First-principles data

According to r²SCAN, MnGaSi [I4/mmm] has a C11 of 272 GPa, a C12 of 107 GPa, a C13 of 86.2 GPa, a C33 of 277 GPa, a C44 of 68.9 GPa and a C66 of 142 GPa.
At the r2SCAN+rVV10 level, Tl2Ag2PuTe4 [C2/m] shows a formation energy relative to the convex hull of 3 meV atom⁻¹, a cohesive energy Ec of 3.32 eV/atom, a density of 8.32 g cm⁻³ and a formation energy per atom including spin-orbit coupling of -0.542 eV/atom.
According to r2SCAN+rVV10, Nb2PS10 [P2_12_12] has a B0 of 17 GPa.
According to r²SCAN, Ti5Ta4W2 [P-1] has an unscreened plasma frequency of 2.93 eV, an rms Fermi velocity ⟨v_F²⟩^(1/2) of 2.16 ×10⁵ m/s, a ρ0λ product of 13.7 ×10⁻¹⁶ Ω m², a minimum unscreened plasma frequency of 2.62 eV, a maximum plasma energy ħω_p of 3.31 eV and a figure of merit ρλ along the optimal transport axis of 11.1 ×10⁻¹⁶ Ω m².
According to r2SCAN+rVV10, La5In2Te2 [Cmce] has a C44 of 26.1 GPa, a C55 of 24.0 GPa and a C66 of 9.6 GPa.
At the HSE06+D3 level, La2O2(SO4) [C2/c] shows a ΔHf of -2.93 eV/atom.
At the r²SCAN level, a SrSiTeO6(0001) slab [P312] (outermost layer half a plane of Sr, subsurface 3 O) shows a Δz of surface Sr (positive away from the slab center) of -0.43 angstrom.
According to r2SCAN+rVV10, PtS2 [R-3m] (remark: without LO-TO splitting) has a top zone-centre optical mode of 348 cm-1. Experiment gives PtS2 (P-3m1) a highest zone-centre phonon of 343 cm⁻¹ (film, Raman).